Calculated properties

r2SCAN+rVV10 predicts that Sn4As3Se [C2/m] has a PDOS(EF) of tin 5s orbitals per eV per atom of Sn of 0.20, a PDOS(EF) of tin 5p orbitals per eV per atom of Sn of 0.23, a PDOS(EF) of arsenic 4s orbitals per eV per atom of As of 0.029, a PDOS(EF) of arsenic 4p orbitals per eV per atom of As of 0.45 and a PDOS(EF) of selenium 4p orbitals per eV per atom of Se of 0.37. PBEsol gives BaMg2Bi2 [I4/mmm] an elastic modulus C44 of 10.47 GPa, a ν (Hill average) of 0.305, a polycrystalline longitudinal sound velocity of 2.926 km/s, a transverse wave speed cT in a polycrystalline solid of 1.549 km/s and a Debye temperature ΘD from the average sound velocity of 163.3 K. r2SCAN+rVV10 with HSE06 band edges gives As vacancy in Ge3As2Se6 [R-3m] (in the growth that favours it most) (remark: Its formation energy is below zero at every Fermi level, so either the crystal takes up this defect in bulk, or a competing phase that would limit it isn't listed) an energy of formation for net charge 0 with the electron chemical potential at the VBM of -1.06 eV, an energy of formation for net charge -1 with the electron chemical potential at the VBM of -1.06 eV, an energy of formation for net charge -2 with the electron chemical potential at the VBM of -1.05 eV and an energy of formation for net charge -3 with the electron chemical potential at the VBM of -1.04 eV. r2SCAN+rVV10 predicts that La3AuSiSe7 [P63] (remark: without LO-TO splitting) has a highest-frequency Γ mode without LO–TO splitting of 440 1/cm. r2SCAN+rVV10 predicts that a NiSi2(111) contact to single-layer MoSe2 has an unrelaxed W_sep of 0.379 J/m², an interfacial separation d_int of 3.10 angstrom, a work function Φ of the contact of 4.66 eV and a change in vacuum level upon adsorption of the 2D material of -0.133 eV. r2SCAN predicts that Li6GeBr8 [Fm-3m] has a cell volume per atom of 23 Å3/atom. r2SCAN+rVV10 shifted to the HSE06 gap gives K2ZrI2Cl4 [I4/mmm] a direct optical absorption onset E_onset at 1 μm⁻¹ of 3.66 eV, a calculated energy difference ΔE (absorption onset minus band gap) of 0.02 eV, a direct optical absorption onset E_onset at 10 μm⁻¹ of 3.88 eV, a coefficient of direct absorption for 589 nm light of 0.00 per μm and an ideal solar conversion efficiency of a 0.5 micron thick PV cell without phonon-assisted absorption of 0.7 %. HSE06 predicts that NaAu(IO3)4 [P1] has a calculated E_gap of 3.6 eV. In experiments on NaAu(IO3)4 (P1), the band gap is 2.6 eV. r2SCAN+rVV10 predicts that Cs4Sn2Te7 [C2/c] has an electron effective mass for density of states calculations of 1.7 m₀, an effective density of states in the conduction band at room temperature of 5.4e+19 cm^-3, an energy separation between the two lowest conduction bands of 0.00 eV, an effective mass (holes) of 3.8 m₀, a mh* (DOS) of 6.6 m₀ and a VB effective density of states at room temperature of 4.2e+20 cm^-3. r2SCAN+U shifted to the HSE06 gap gives GaCrMoO6 [P42nm] an ordinary index no at 589 nm (E ⊥ c) of 2.75 and a RI at 589 nm (along c) of 2.82. r2SCAN predicts that Sr5Pa5O18 [P-1] has a Pa 6d orbital occupancy per atom of 1.6, a normalized first moment of the occupied Pa 6d projected density of states about EF of -2.87 eV, a Pa 5f orbital occupancy per atom of 1.5, a normalized first moment of the occupied Pa 5f projected density of states about EF of -1.46 eV, an O 2p orbital occupancy per atom of 4.7 and a normalized first moment of the occupied O 2p projected density of states about EF of -1.81 eV. PBEsol gives Mn4Rh4CoIr3Si4 [P-43m] a cell volume per atom of 13 Å3/atom. r2SCAN+U predicts that BaFe(PO4)F2 [P21/c] has a B0 of 86 GPa. r2SCAN with HSE06 band edges predicts that a La-on-Sr substitution (LaSr) in orthorhombic perovskite SrSnO3 [Pnma] (in the growth that favours it most) (remark: further charges may be stable) has an energy of formation for net charge +1 with the electron chemical potential at the VBM of -3.12 eV and an energy of formation for net charge 0 with the electron chemical potential at the VBM of 0.39 eV. r2SCAN gives tin-119 Mössbauer spectra of Ta3Sn [Pm-3n] a Sn isomer shift δ (vs. CaSnO3 or SnO2) of 1.25 mm/s and a quadrupole splitting (QS) at the Sn site of 0.00 mm/s. r2SCAN gives CuAsO3 [R-3] an ε2^inter(0.5 eV) of 6.3, an ε2^inter(0.75 eV) of 4.1, an ε2^inter(1 eV) of 3.2, an ε2^inter(1.25 eV) of 2.9, an ε2^inter(1.5 eV) of 3.0 and an ε2^inter(2 eV) of 2.7. r2SCAN+rVV10 with HSE06 band edges gives a native Cl interstitial (Cl_{i}) in Cs2GeCl6 [Fm-3m] (in the growth that favours it most) an energy of formation for net charge +1 with the electron chemical potential at the VBM of 0.46 eV, an energy of formation for net charge 0 with the electron chemical potential at the VBM of 2.64 eV and an energy of formation for net charge -1 with the electron chemical potential at the VBM of 4.46 eV. PET-OMAD-S+D3(BJ) (machine-learned potential) gives GaAl4AsSb4 [Imm2] (remark: without LO-TO splitting) a highest-frequency Γ mode without LO–TO splitting of 348 1/cm. r2SCAN+rVV10 predicts that a cubic NdSe(100)/triclinic HfZrO4(101) [baddeleyite (-101)] junction has a closest atomic contact across the interface of 2.28 angstrom and a potential step due to the interface dipole of -0.40 eV. r2SCAN predicts that Zr5Sn3Sb [P63/mcm] has an E_f of -0.7 eV atom⁻¹. r2SCAN gives ScZr4Cu [P4/mmm] a Sc 3d orbital occupancy per atom of 1.8, a normalized first moment of the occupied Sc 3d projected density of states about EF of -1.07 eV, a Zr 4d orbital occupancy per atom of 3.2, a normalized first moment of the occupied Zr 4d projected density of states about EF of -1.50 eV, a Cu 3d orbital occupancy per atom of 9.7 and a normalized first moment of the occupied Cu 3d projected density of states about EF of -3.52 eV. PBE0 predicts that a Ge–vacancy defect pair (GeAl–VN) in wurtzite AlN has a metastable charge-state transition level (1-/0) referenced to the VBM of 5.11 eV and a metastable charge-state transition level (2-/1-) referenced to the VBM of 5.09 eV. r2SCAN predicts that Ca2RuCoSn4 [Amm2] has an E_f of -0.4 eV atom⁻¹. r2SCAN+rVV10 predicts that GeC [P-3] has an E_f of 0.1 eV atom⁻¹. r2SCAN0 predicts that NaAl11O17 [P63/mmc] has a unit cell dimension a of 5.560 angstrom and a c-axis lattice parameter of 22.452 angstrom. When it is measured, a = 5.596, c = 22.526 Å (diffraction). r2SCAN+U predicts that Mg14NiCrO16 [P4/mmm] has a mean net atomic charge of Mg from Bader analysis of 1.74 e, a mean net atomic charge of Ni from Bader analysis of 1.04 e, a mean net atomic charge of Cr from Bader analysis of 1.56 e and a mean net atomic charge of O from Bader analysis of -1.69 e. r2SCAN gives DyMn2Co3 [P63mc] (remark: 4f moments left out; the magnetic order is undecided) a net magnetization of 0.7 μ_B/atom. r2SCAN shifted to the HSE06 gap gives KPuVO5 [C2/c] a refractive index n (λ → ∞) of 2.00, a high-frequency relative permittivity of 3.98, a refractive index n (λ = 589 nm) of 2.08, a zero-frequency electronic birefringence Δn(0) of 0.253, a birefringence Δn at 589 nm of 0.346 and a direct optical absorption onset E_onset at 1 μm⁻¹ of 3.08 eV. PET-OMat-S (machine-learned potential) predicts that Ge4SnS2Se3 [R-3m] has a B0 of 54 GPa. PBEsol gives LuBiO4 [P2/c] a minimum nearest-neighbour distance of 2.051 angstrom. r2SCAN gives ScSi [Pnma] a ⟨ε2^inter⟩ (800–2500 nm) of 22. r2SCAN+rVV10 predicts that the (100) surface of Pd(NO3)2 [P21/c] (ending in half a plane of O over O) has a surface energy of 0.2 J/m².